Computed values

Sr3Ag2In intermetallic [P4/mmm, #123] | r2SCAN meta-GGA | imaginary part of the dielectric constant due to interband transitions at 0.5 eV: 47 | imaginary part of the dielectric constant due to interband transitions at 0.75 eV: 33 | imaginary part of the dielectric constant due to interband transitions at 1 eV: 17 | imaginary part of the dielectric constant due to interband transitions at 1.25 eV: 15 | imaginary part of the dielectric constant due to interband transitions at 1.5 eV: 8.1 | imaginary part of the dielectric constant due to interband transitions at 2 eV: 9.3
Pt5Cu4 intermetallic [I4/mmm, #139] | r2SCAN meta-GGA | shear modulus G: 71 GPa | modulus of elasticity in tension: 191 GPa
Hf3Cu4Si4 [Immm], (011) surface | r2SCAN meta-GGA | E_surf: 1.8 J/m^2
Rb2NaTl3Br6 [C2/m] | r²SCAN+rVV10 | volume: 35 A^3/atom
cesium potassium protactinium oxide Cs2KPa2O7 [I4/mmm, #139] | r2SCAN meta-GGA | average Bader charge of Cs: 0.85 e | average Bader charge of K: 0.86 e | average Bader charge of Pa: 2.94 e | average Bader charge of O: -1.21 e
Cm4Si3S12 [R3c, #161] | r2SCAN meta-GGA | M_tot: 0.00 μB per formula unit
BaAs2O6 [P63/mcm, #193] | r2SCAN meta-GGA | bulk modulus B0: 119 GPa
Ba2CaCuFe2F14 [C2/c, #15] | r²SCAN+U and HSE06 | static εr: 10
amorphous O60Ga40, S dopant on a Ga site (S_Ga), site-averaged | r2SCAN meta-GGA (remark: the same calculation in HSE06 failed its lab check; a learned potential made the glass) | (2+/3+) thermodynamic transition level above the valence band edge: 2.61 eV | (+/2+) thermodynamic transition level above the valence band edge: 0.37 eV | (0/+) thermodynamic transition level above the valence band edge: 2.82 eV | (+/3+) thermodynamic transition level above the valence band edge: 1.49 eV
BaAg4Te3 [Cmcm] | r²SCAN+rVV10 | bulk modulus B0: 45 GPa
RbK2PaS4 [P2/m] | r²SCAN+rVV10 shifted to the HSE06 gap | long-wavelength index of refraction: 2.07 | ε∞: 4.27 | n(589 nm): 2.17 | birefringence Δn at long wavelengths: 0.199 | Δn at 589 nm: 0.241 | Vd: 12
dipotassium telluride [Fm-3m, #225] | DFT (PBE) | lattice constant a: 8.230 Å; vs measured: a = 8.168 Å (antifluorite)
Cu2ZnSiS2Se2 [C2, #5] | DFT (PBEsol) | lowest ω_opt(Γ) (< 0 if imaginary): 69.21 cm⁻¹
calcium strontium fluoride CaSrF2 [R-3m, #166] | DFT-LDA | volume: 20 A^3/atom
La2SbP [R-3m] | r²SCAN+rVV10 | absorption cross section per particle volume (C_abs/V) for a small sphere immersed in water, 400 to 700 nm: 11 μm²/μm³ | absorption cross section per particle volume (C_abs/V) for a small sphere immersed in water, 700 to 1350 nm: 5.5 μm²/μm³
Sr4CdTl3 intermetallic [I4/mmm, #139], (100) surface | r²SCAN+rVV10 | work function: 3.0 eV
InBP2(11-20) [P3m1, #156], 5.4 Å thin film | HSE06 hybrid DFT | surface IP: 5.1 eV
TiTaFeNi intermetallic [F-43m, #216] | DFT (PBEsol) | Debye temperature from elastic constants: 246.8 K
copper indium tungsten oxide CuIn11W12O48 [Fmmm, #69] | r²SCAN+U | shear modulus G: 84 GPa | modulus of elasticity in tension: 220 GPa
tetratitanium heptaoxide [P1, #1] | r²SCAN+U | volume: 11 A^3/atom; vs measured: Ti4O7 (P-1): volume = 10.56 Å³/atom (diffraction)
B in Ag at 750 K | r2SCAN meta-GGA | grain boundary segregation free energy: -0.284 eV | segregation energy at the most favourable site: -0.742 eV | solute relaxation volume: 11.0 Å3
bismuth indium oxide Bi2InO6 [P321, #150] | r2SCAN meta-GGA | In 5p electron count per atom (filled states): 0.7 | centroid of the occupied In 5p PDOS (EF = 0): -3.99 eV | O 2p electron count per atom (filled states): 4.9 | centroid of the occupied O 2p PDOS (EF = 0): -3.10 eV
amorphous ZnO–In2O3–Al2O3 (70.1 mol% ZnO, 20.1 mol% In2O3, 9.7 mol% Al2O3) | r²SCAN+rVV10 (remark: a learned potential made the glass) | harmonic heat capacity at 500 K: 0.531 J/(g K) | harmonic heat capacity at 600 K: 0.547 J/(g K)
Zr2FePdBi2 intermetallic [I-42d, #122] | HSE06 hybrid DFT | calculated smallest valence-to-conduction band separation at the same k-point: 1.28 eV | bandgap calculated with spin–orbit coupling (SOC): 0.99 eV | calculated direct gap Eg,dir with spin-orbit coupling included: 1.24 eV